Calculated properties

| compound | space group | system | functional | remark | result | observed |
|---|---|---|---|---|---|---|
| Mg$_2$ZnO$_3$ | P-3m1 | (10-10) slab, 10.4 Å thin film | CHGNet 0.3.0 (machine-learned potential) | - | surface energy 2.04 J/m² | - |
| AgCu$_2$Al | P-3m1 | - | GGA-PBEsol | - | mean atomic volume 13.7 A^3/atom | - |
| PtSiS | Pmn2$_1$ | - | r²SCAN | - | formation energy from the elements -0.79 eV per atom | - |
| TaNbC | P3m1 | keeping the TaNbN lattice | GGA-PBEsol | - | e-ph resistivity at 300 K (I ∥ ab) 24.72 micro-ohm cm; 300 K lattice-scattering resistivity along c 21.97 micro-ohm cm; electron-phonon coupling constant λ 0.277; mean free path of electrons at 300 K 10.70 nm | - |
| hafnium tungstate | P2 | - | r2SCANh | - | mean atomic volume 12.8 A^3/atom | - |
| high-temperature barium metagermanate | - | - | r2SCAN+rVV10 | - | net magnetization 0.00 μ_B/atom | - |
| ScBi$_2$FeO$_6$ | R3 | applied [11-20]–[0001] shear of +6.75% | PBEsol0 | not the ground state | largest on-site spin moment 3.959 μ_B | - |
| Na7LiO4 | R3m | - | r²SCAN | - | ρ 2.40 g cm⁻³; E$_{coh}$ per atom 3.11 eV per atom | - |
| Dy$_6$Cu$_{16}$Al$_7$ | Fm-3m | H$_{i}$ defect | r²SCAN | 4f moments left out | binding energy E$_b$ of one inserted H atom 1.26 eV; V(host + one H atom) − V(host) -2.6 Å3; change in total cell magnetisation on addition of one hydrogen atom 0.00 μ_B | - |
| ZnCoMn$_2$F$_8$ | Immm | - | GGA-PBE | - | ρ 4.17 g cm⁻³; energy above the convex hull of competing phases 41 meV atom⁻¹; E$_{coh}$ per atom 4.10 eV per atom | - |
| CsGeBr$_2$Cl | Cmcm | gap: G0W0, wavelength: 589, thickness: 500 | r2SCAN+rVV10 with independent particles and G0W0's gap, where absorption reaches 1 per μm | by direct transitions alone, 0.21 eV above the indirect gap | optical absorption edge taken at α = 1 μm⁻¹ 4.14 eV | - |
| Sn$_2$P$_2$SeS$_5$ | Pc | - | r²SCAN | - | ρ 3.55 g cm⁻³; energy above the convex hull of competing phases 6 meV atom⁻¹; E$_{coh}$ per atom 3.45 eV per atom | - |
| YInGa2N4 | I-4 | Pb substituting for Y, 1 in 4 | GGA-PBEsol | - | substitution energy E$_{sub}$ 4.69 eV | - |
| CsCl | P63/mmc | - | GGA-PBE | - | formation energy from the elements -1.97 eV per atom | CsCl (Pm-3m): formation enthalpy = -442.9 kJ/mol (compiled standard enthalpy) |
| tin(II) sulfide | P2$_1$3 | - | r²SCAN | - | mean atomic volume 27.7 A^3/atom | SnS (Pnma): volume = 24.31 Å³/atom (diffraction) |
| Cs$_2$TeI$_4$ | P4/mmm | - | HSE | - | calculated bandgap energy 1.95 eV | - |
| nickeline (nickel monoarsenide) | - | - | r²SCAN | - | mean atomic volume 14.1 A^3/atom | volume = 14.07 Å³/atom (diffraction) |
| Li$_4$CdAs$_2$ | Pmm2 | - | HSE | - | calculated direct band gap 1.44 eV | - |
| Pb$_2$BiI | I4$_1$/amd | nonmagnetic calculation | r2SCAN+rVV10 | - | mean atomic volume 37.0 A^3/atom | - |
| beta-gallium monosulfide | P6$_3$/mmc | 2D sheet, 2 monolayers | r2SCAN+D3(BJ) | - | energy of cleavage 0.28 J/m² | - |
| NaAgAl$_2$S$_4$ | I-4 | - | HSEsol | - | calculated bandgap energy 3.52 eV | - |
| SrMoO3 | P-1 | - | r2SCAN+U | - | mean atomic volume 12.8 A^3/atom | - |
| Rb3AgCl4 | Pm-3m | - | PBE0@PBE | - | calculated bandgap energy 4.19 eV | - |
| K$_3$SbSe$_3$S | Cmc2$_1$ | - | r2SCAN+rVV10 | - | formation energy from the elements -1.04 eV per atom | - |
| TiSi$_2$C$_3$ | I-4m2 | - | GGA-PBEsol | without LO-TO splitting | maximum zone-center phonon frequency (no LO-TO splitting) 823 cm⁻¹ | - |
| K$_4$Nb$_2$S$_{11}$ | C2 | - | r2SCAN+rVV10 | - | formation energy from the elements -1.03 eV per atom | - |
| AlB2-type titanium diboride | - | under biaxial strain of +2% in the (0001) plane | GGA-PBE | - | density of states N(E) averaged over approximately E$_F$ ± 0.2 eV 0.133 states/eV per atom; ħω_p (directional average) 3.208 eV; in-plane Drude plasma frequency 3.236 eV; directionally averaged resistivity–mean free path product 27.12 10⁻¹⁶ Ω m²; ρλ perpendicular to the c-axis 26.59 10⁻¹⁶ Ω m²; ρλ figure of merit for c-axis transport 28.24 10⁻¹⁶ Ω m² | - |
| Ba$_3$Mn$_4$Rh$_2$As$_6$ | I4/mmm | - | r²SCAN | - | site magnetic moment (max.) 3.92 μ_B; spontaneous magnetization 0.00 T; modulus of the electron spin polarization P(E$_F$) 0.0 %; ferromagnetic stabilization energy relative to the lowest competing magnetic order -427 meV per magnetic atom | - |
| KNaCuAu$_3$ | R3m | - | r²SCAN | - | shear modulus 26 GPa; elastic modulus (E) 69 GPa | - |
| Ca3Fe2O5I2 | I4/mmm | - | HSE | - | calculated bandgap energy 3.15 eV | - |
| Sr3SnSe4 | I4132 | - | HSE | - | calculated bandgap energy 2.66 eV | - |
| B2 TaW | - | - | GGA-PBEsol | - | ρ 18.37 g cm⁻³; average distance from each atom to its closest neighbor 2.777 angstrom; mean interatomic distance between tungsten and its 8 nearest neighbouring atoms 2.777 angstrom; mean interatomic distance between tantalum and its 8 nearest neighbouring atoms 2.777 angstrom | - |